The F<sub>O</sub>–Al<sub>Hf</sub> center in HfO<sub>2</sub> [Pca2<sub>1</sub>] was studied in PBE0 (remark: the host may rearrange around Al_Hf–F_O(+2); the host may rearrange around Al_Hf(+1)), where its binding energy (positive if they attract) (Al_Hf(+1) + F_O(+1) → Al_Hf–F_O(+2)) equals 0.10 eV. Within r²SCAN, MgV<sub>4</sub>S<sub>8</sub> [R-3m] is found to have a field gradient Vzz (Mg) of -0.35 ×10²¹ V/m², a field gradient's asymmetry (Mg) of 0.00, a quadrupole coupling size (Mg) of 1.70 MHz and a highest NQR line (Mg) of 0.510 MHz. Within r²SCAN, Mn<sub>4</sub>Rh<sub>4</sub>Pt<sub>5</sub> [I4/m] is found to have a volume of 14.4 Å³ per atom. Within PBEsol, Sc<sub>2</sub>Ru<sub>3</sub>Sn [Cmmm] is found to have a lowest optical phonon at the zone centre (negative if imaginary) of 108.8 cm⁻¹, an electron-phonon coupling constant λ of 0.255 and an electrons' mean free path at 300 K of 10.28 nm. Within HSE06, the (110) facet of HfRhNiSn [F-43m] (9.0 Å thick layer) is found to have a calculated band gap of 0.00 eV. V<sub>3</sub>Cr<sub>2</sub>Au [P4/mmm] was studied in r²SCAN, where its states at the Fermi level equals 0.79 per eV per atom. Ra<sub>4</sub>Hg<sub>4</sub>As [P-3m1] was studied in r2SCAN+D4, where its exfoliation energy equals 22.2 meV/Å² and its exfoliation energy without the dispersion term equals 17.1 meV/Å². Vac<sub>Ta</sub> (q = 0) in trirutile ZnTa<sub>2</sub>O<sub>6</sub> (at the Ta-rich extreme) was studied in r²SCAN, where its unrelaxed formation energy equals 19.83 eV and its change of net moment equals 1 μB. Within r²SCAN, Dy2Ru3Ge5 [Ibam] is found to have an electrons per atom (filled shells, Ge 4p) of 2.7 and a band centre from the Fermi level (filled shells, Ge 4p) of -3.77 eV. In the lab, unstrained BaTiSe3 (2H-BaNiO3 type, P63/mmc) shows a = 7.054, c = 6.033 Å. hexagonal BaTiSe<sub>3</sub> (under uniaxial strain of +1% in the [0001] direction) was studied in r²SCAN, where its lattice constant a equals 7.072 Å, its lattice constant c equals 6.116 Å, its density equals 5.292 g/cm³, its mean distance to the nearest neighbour equals 2.757 Å, its shortest distance from Ba to its first shell of neighbours equals 3.536 Å and its longest distance from Ba to its first shell of neighbours equals 3.669 Å. Within r²SCAN, SrTeSe<sub>2</sub> [Pm] is found to have a refractive indices for light polarised (at θ = 83° from z and φ = 180° from x) of 2.495, a refractive indices for light polarised (at θ = 7° from z and φ = 0° from x) of 3.534 and a refractive indices for light polarised (along b) of 3.899. LuAgZn2 [Fm-3m] was studied in PET-OMat-S (machine-learned potential), where its lowest optical phonon at the zone centre (negative if imaginary) equals 91.21 cm⁻¹. Within r2SCAN+rVV10, calcite CaCO<sub>3</sub> is found to have a calculated least direct gap of 5.91 eV. Hf<sub>6</sub>Sn<sub>2</sub>B [P-62m] was studied in r²SCAN, where its calculated band gap equals 0.00 eV. Within r²SCAN, the (331) facet of Co<sub>16</sub>InSi<sub>15</sub> [Fm-3m] is found to have a surface energy of 1.25 J/m². A neutral Au vacancy in Li7AuN2 [No. 65] (40-atom cell) was studied in PBEsol+SOC (remark: doubtful: the moment doesn't fit the electron count, so bands are partly filled on this k-mesh), where its net spin moment of the cell equals 0.519 μB and its largest spin moment on one atom equals 0.016 μB. Within r2SCAN+rVV10, C<sub>8</sub>H<sub>8</sub>CdN<sub>6</sub>S<sub>2</sub> [P2<sub>1</sub>/c] is found to have an elastic constant (C46) of 0.2 GPa. Ba2Pt4In3Sn [P-4m2] was studied in r²SCAN, where its absorption of a small sphere in water (400 to 700 nm) equals 28 μm²/μm³ and its absorption of a small sphere in water (700 to 1350 nm) equals 5.0 μm²/μm³. Cs<sub>2</sub>Cu<sub>2</sub>AuBr<sub>6</sub> [C2/m] was studied in r2SCAN+rVV10, where its colour CIELAB (L*) equals 42, its colour CIELAB (a*) equals 1, its colour CIELAB (b*) equals 1 and its colour CIELAB (C*) equals 2. Within r²SCAN, CeSi<sub>5</sub> [Immm] is found to have an interband ε2 (0.5 eV) of 72, an interband ε2 (0.75 eV) of 59, an interband ε2 (1 eV) of 55, an interband ε2 (1.25 eV) of 40, an interband ε2 (1.5 eV) of 35 and an interband ε2 (2 eV) of 29. Within r2SCAN+U, BaLaFe<sub>2</sub>O<sub>6</sub> [P4/mmm] is found to have an elastic constant (C11) of 273 GPa, an elastic constant (C12) of 121 GPa, an elastic constant (C13) of 123 GPa, an elastic constant (C33) of 280 GPa, an elastic constant (C44) of 110 GPa and an elastic constant (C66) of 113 GPa. Within r²SCAN, V<sub>3</sub>IrPt<sub>2</sub> [Imma] is found to have an elastic constant (C11) of 342 GPa, an elastic constant (C12) of 153 GPa, an elastic constant (C13) of 202 GPa, an elastic constant (C22) of 438 GPa, an elastic constant (C23) of 151 GPa and an elastic constant (C33) of 345 GPa. Measurements on unstrained CsBr (Pm-3m) find a band gap of 7.3 eV. B2 CsBr (ε<sub>biax</sub> = -2.4% in the (110) plane, all other strains zero) was studied in HSE06, where its calculated band gap equals 5.67 eV. Within r²SCAN, AgScP<sub>2</sub>O<sub>7</sub> [P2<sub>1</sub>/c] is found to have a mean on site force constant (Ag) of 41 N/m, a mean on site force constant (Sc) of 268 N/m, a mean on site force constant (P) of 1005 N/m and a mean on site force constant (O) of 359 N/m. Within r²SCAN, AgPbPuO<sub>5</sub> [C2/c] is found to have a sizes of spin moments (with spin-orbit coupling, Pu) of 0.97 μB. CoAgNi<sub>4</sub>Al<sub>8</sub> [P2/m] was studied in PBEsol, where its formation energy equals -0.50 eV per atom. Within DD-PBE0, InGa<sub>2</sub>Al<sub>3</sub>P<sub>6</sub> [Pmm2] is found to have a calculated band gap of 1.99 eV. Within PBEsol+DMFT at 600 K with a fixed double counting, paramagnetic, Li<sub>8</sub>TiAl<sub>7</sub>Si<sub>8</sub> [F-43m] (double counting: fixed, bands: pbesol, kelvin: 600) is found to have a paramagnet's gap by DMFT of 0.0 eV, a mass enhancement by DMFT of 1.62, an electronic heat capacity coefficient γ by DMFT, per formula unit of 40.6 mJ/(mol K²), a paramagnet's largest lasting local moment along one axis by DMFT of 0.84 μB and a largest instantaneous local moment along one axis by DMFT of 1.76 μB. Within r2SCAN+rVV10, Rb<sub>2</sub>PtBr<sub>4</sub> [I4/mmm] is found to have a hole mass (in the ab plane) of 14 m_e and a hole mass (along c) of 4.5 m_e. Vac<sub>N</sub> in orthorhombic Ca<sub>3</sub>AsN was studied in r2SCAN with HSE06 band edges (remark: further charges may be stable), where its transition level above valence band (+2/+1) equals 0.90 eV, its transition level below conduction band (+2/+1) equals 0.80 eV, its transition level above valence band (+1/0) equals 1.69 eV and its transition level below conduction band (+1/0) equals 0.01 eV. Sc<sub>6</sub>Bi<sub>3</sub>As<sub>2</sub>Te [C2/m] was studied in r²SCAN, where its unscreened plasma energy of free electrons equals 2.87 eV, its least unscreened plasma energy over polarisations equals 2.62 eV, its lowest plasmon equals 16.14 eV, its sunlight absorbed by an opaque piece equals 57 %, its daylight through a 10 nm film equals 31 % and its width of hyperbolic range equals 0.00 eV. MgFeF<sub>4</sub> [C2/c] was studied in r2SCAN+U, where its net magnetic moment equals 0.00 μB per atom.